CuZr₂ (I4/mcm)
functional: PBEsol, harmonic, at constant volume
harmonic C_v(298 K) from PBEsol: 71.7 J/(mol K)

MgRuRhSb (P4/nmm), element: Sb
functional: PBEsol, harmonic, at constant volume
harmonic C_v(298 K) from PBEsol: 92.4 J/(mol K)

RhRuSb₂ (P2₁/c), element: Sb
functional: PBEsol, harmonic, at constant volume
harmonic C_v(298 K) from PBEsol: 94.4 J/(mol K)

Tb2MnN3 (Immm)
functional: PBEsol, harmonic, at constant volume
harmonic C_v(298 K) from PBEsol: 120.0 J/(mol K)

USc₂YO₆ (Pmc2₁)
functional: PBEsol, harmonic, at constant volume
harmonic C_v(298 K) from PBEsol: 205 J/(mol K)

HfAuAl (P63mc)
functional: PBEsol, harmonic, at constant volume
harmonic C_v(298 K) from PBEsol: 69.9 J/(mol K)

sodium molybdate (Na2MoO4) (Fddd), element: Na
functional: PBEsol, harmonic, at constant volume
harmonic C_v(298 K) from PBEsol: 138.6 J/(mol K)
lab value: Na2MoO4 (Fd-3m): heat capacity 141.7 J/(mol K) (298.15 K, evaluated compilation)

NaPtH3 (Pm-3m)
functional: PBEsol, harmonic, at constant volume
harmonic C_v(298 K) from PBEsol: 70.0 J/(mol K)